AgMn(PO4)2 (space group C2/m) by r²SCAN+U (remark: elastically unstable) → second-order elastic constant C46 55.2 GPa
Mg4Ag3Ga5 (space group P-1) by r2SCAN meta-GGA → formation enthalpy -0.08 eV/atom
Ca3Ag4Au4 (space group Immm) by r2SCAN meta-GGA → ħω_p (intraband, unscreened) 4.22 eV, smallest eigenvalue of the unscreened plasma frequency tensor 3.83 eV, lowest volume plasmon energy Ep 7.90 eV, Q_LSP (−ε′/ε″) at 633 nm 0.94, solar absorptivity of the opaque material 32 %, visible light transmission (VLT) through a 10 nm film 36 %
Zr2ZnC (space group R-3m) by DFT (PBEsol) → lowest ω_opt(Γ) (< 0 if imaginary) 118.7 cm⁻¹, phonon-limited basal-plane resistivity at 300 K 17.58 μΩ·cm, phonon-limited resistivity along the c axis at 300 K 39.88 μΩ·cm, electron-phonon coupling strength λ 0.252, conduction-electron mean free path at 300 K 9.289 nm
LaSc3S6 (space group P21/m), at 300 K by r2SCAN meta-GGA → third- to second-order force ratio F3/F2 in percent at classical thermal displacements 17, Γ_4ph as a percentage of Γ_total for heat-carrying phonons 5, percentage of lattice thermal conductivity from wave-like tunnelling 10
Ruddlesden-Popper K3Zn2F7, (100) plane strained biaxially by +0.8% by optB88-vdW → volume per atom 15.1 Å³ per atom; vs experiment: unstrained K3Zn2F7 (I4/mmm): volume = 14.60 Å³/atom (diffraction)
ScMgPdAg (space group F-43m) by r2SCAN meta-GGA → nearest-neighbour Mg–Pd distance 2.85 angstrom, nearest-neighbour Sc–Ag distance 2.85 angstrom
CdBe2Se3 (space group Fdd2) by HSE06 hybrid DFT → computed energy gap 3.38 eV
FeGa2O4 (space group Imma) by r²SCAN+U (remark: without scattering by spins) → a-axis lattice thermal conductivity κ_lat at 300 K (r2SCAN+U, phonon BTE) 21.07 W/(m·K), lattice thermal conductivity along the b axis at 300 K (BTE, r2SCAN+U) 22.19 W/(m·K), r²SCAN+U Boltzmann transport lattice thermal conductivity κ_lat along [001] at 300 K 21.22 W/(m·K), lattice thermal conductivity along the most conductive direction at 300 K (BTE, r2SCAN+U) 22.19 W/(m·K), average κL at 300 K without isotope scattering (r2SCAN+U, phonon BTE) 21.66 W/(m·K)
NpFeC2 (space group Amm2) by r2SCAN meta-GGA → resistivity–mean free path product along the worst axis 41.2 ×10⁻¹⁶ Ω m²
Sc4PtAu3(211) surface (space group Im-3m) by r2SCAN meta-GGA → surface energy per unit area 1.31 J m⁻²
film of Ag (110) on LaRhO3 (001) by r²SCAN+rVV10 (remark: this method failed a lab check: work of separation) → work of separation W_sep 1.38 J m⁻²